Simulation summary

Formula & Space group & Theory & Remark & Result & measured \\
\hline
tetragonal PdPt₄Au intermetallic & P4/mmm & DFT-r2SCAN & - & mean Bader basin volume (Pd) 13.9 Å³; mean Bader basin volume (Pt) 15.9 Å³; mean Bader basin volume (Au) 16.2 Å³ & - \\
a-Si–Al–O–N (28 at.% Si, 12 at.% Al, 31.8 at.% O and 28.2 at.% N) & - & r2SCAN with HSE06's shift & a learned potential made the glass & theoretical Tauc gap 5.18 eV; refractive index at 633 nm 1.769 & - \\
normal spinel MgAl₂O₄ & - & DFT-r2SCAN & - & elastic constant (C11) 283 GPa; elastic constant (C12) 159 GPa; elastic constant (C44) 154 GPa & C11 = 282.9 GPa (spinel, single crystal, MHz ultrasonics), C12 = 154 GPa (spinel, 298 K), C44 = 157.58 GPa (spinel, single crystal, 298 K) \\
orthorhombic Au₈Sn intermetallic & Immm & DFT-r2SCAN & - & elastic constant (C44) 6.9 GPa; elastic constant (C55) 14.8 GPa; elastic constant (C66) 13.8 GPa & - \\